Computed values

1. Ce2CrIrP2O2 (P-4m2, no. 115): r2SCAN meta-GGA formation energy -2.16 eV per atom
2. Bi3In3S8 (R-3m, no. 166), (10-11)-oriented surface, terminated by a half layer of Bi over In: r²SCAN+rVV10 outer atoms move out from slab middle (Bi) -0.37 Å
3. amorphous Sm0.9Si0.1O1.55 on 4H-SiC: dielectric-dependent PBE0 (remark: a learned potential made the glass; 4f levels left out) computed insulator gap 5.496 eV
4. ω-Mo: HSE06 hybrid DFT density of states within about 0.2 eV of the Fermi level 0.909 states/eV per atom, mean Fermi velocity 5.715 10⁵ m/s
5. BaAg2SiS4 (I222, no. 23): HSE06 hybrid DFT (remark: doubtful) computed band gap 2.04 eV; vs experiment: BaAg2SiS4 (I-42m): band gap 2.2 eV (powder, diffuse reflectance)
6. Sr3Ru2Sn7 (Cmmm): r2SCAN meta-GGA states at the Fermi level 0.60 per eV per atom
7. Fe5Ga2Al (I4/mmm, no. 139): r2SCAN meta-GGA (remark: elastically unstable) density 7.35 g/cm³
8. corundum (Al2O3), vacant Al site next to H in an interstitial position: PBE0 (remark: the host may rearrange around v_Al–H_i(+1)) transition level above valence band (+1/0) 1.46 eV